Calculated properties

r²SCAN+D3(BJ) run on HfVSe4 [P2/m] finished: wavenumber of the lowest-lying optical phonon at the Brillouin zone centre (negative if imaginary) = 85.76 1/cm
DFT-r2SCAN run on Tl3SbS3 [R3m] finished: wavenumber of the lowest-lying optical phonon at the Brillouin zone centre (negative if imaginary) = 30.56 1/cm, direction-averaged lattice contribution to the thermal conductivity at room temperature = 0.327 W m⁻¹ K⁻¹, phonon thermal conductivity κph in the plane normal to c at room temperature = 0.341 W m⁻¹ K⁻¹, lattice thermal conductivity in the c direction at room temperature = 0.299 W m⁻¹ K⁻¹, κl,avg (300 K, no isotope scattering) = 0.327 W m⁻¹ K⁻¹ [expt.: thermal conductivity 0.42 W/(m K) (300 K)]
DFT-r2SCAN run on Hf4Cr [I4/m] finished: wavenumber of the lowest-lying optical phonon at the Brillouin zone centre (negative if imaginary) = 36.25 1/cm
DFT-r2SCAN run on InGaAl2N4 [I-42m], (001) in-plane biaxial strain of -1.2% finished: wavenumber of the lowest-lying optical phonon at the Brillouin zone centre (negative if imaginary) = 182.6 1/cm
r²SCAN+rVV10 run on ZrSn2SSe5 [P3m1] finished: wavenumber of the lowest-lying optical phonon at the Brillouin zone centre (negative if imaginary) = 18.90 1/cm
DFT-r2SCAN run on K2TlGaSe6 [Cm] finished: wavenumber of the lowest-lying optical phonon at the Brillouin zone centre (negative if imaginary) = 21.11 1/cm
DFT-PBEsol run on Tl2HgSiSe4 [I-42m], (100) in-plane biaxial strain of +1.5% finished: wavenumber of the lowest-lying optical phonon at the Brillouin zone centre (negative if imaginary) = 22.36 1/cm
r²SCAN+D3(BJ)-ATM run on LuCdPO [R-3m] finished: wavenumber of the lowest-lying optical phonon at the Brillouin zone centre (negative if imaginary) = 74.23 1/cm